| Formula | Symmetry | Case | Functional | Remark | Volume [Å³/atom] | observed |
|---|---|---|---|---|---|---|
| RbMgSbCl6 | P312 | - | PBEsol | - | 31.2 | - |
| AgCrTiS4 | P2/m | - | r²SCAN | - | 19.1 | - |
| NbAu5 | P2/m | - | MACE-MPA-0 (machine-learned potential) | doubtful: it relaxed to a cell whose proportions differ from the given one's by over 8% | 18.1 | - |
| BaPtBr4 | I-4m2 | - | r2SCAN+rVV10 | - | 35.9 | - |
| rhombohedral zinc indium sulfide | - | - | HSE06+D3 | - | 22.9 | volume 22.65 Å³/atom (diffraction) |
| Ce2Ta2O7Cl2 | C2/m | - | r2SCAN+U | - | 14.9 | - |
| La3CuO2S3 | Pnma | - | BEEF-vdW | - | 19.8 | volume 19.20 Å³/atom (diffraction) |
| Cd2HgZnS4 | Pm | +3% biaxial strain in the (001) plane | PBEsol | - | 24.1 | - |
| Tl2HgCd3Te5 | Cm | - | r2SCAN+rVV10 | - | 34.1 | - |
| BaTiNb2N4 | P4/nmm | - | r²SCAN | - | 14.1 | - |
| GdPdP | P63/mmc | - | r²SCAN | - | 19.2 | - |
| K4Na2AsP | P-6m2 | - | r²SCAN | - | 31.3 | - |